Computed values

## LiCr3O8 (space group No. 12)
r2SCAN+U results
ρ_calc: 3.44 g cm⁻³
energy relative to competing phases: -9 meV per atom

## LaAl2Ge2 (space group P-3m1)
phonons alone in r2SCAN, at 300 K results
electron MFP at 300 K from r²SCAN: 7.6 nm

## Ir2ZrSi (space group No. 194)
r2SCAN results
ρ_calc: 12.97 g cm⁻³
cohesive energy: 7.07 eV/atom
total density of states (TDOS) at EF: 0.58 per eV per atom

## NaFeAs (space group No. 129)
r2SCAN results
highest magnetic moment on any atom: 2.96 μ_B
saturation magnetization: 0.00 T
measured: ordered moment = 0.17 μB (for Fe)

## NaLu2HF6 (space group No. 143)
HSE06 results
enthalpy of formation: -3.46 eV/atom

## Ba2AcN2Cl (space group No. 8)
r2SCAN+rVV10 results
enthalpy of formation: -1.55 eV/atom

## GeSb2Se2Te2 (space group No. 160), ultrathin sheet, layer number N = 1
rev-vdW-DF2 results
remark: doubtful
cleavage energy Ecl: 0.37 J m-2

## Ba3P14 (space group P-1)
r2SCAN+rVV10 results
net spin moment: 0.00 μB/atom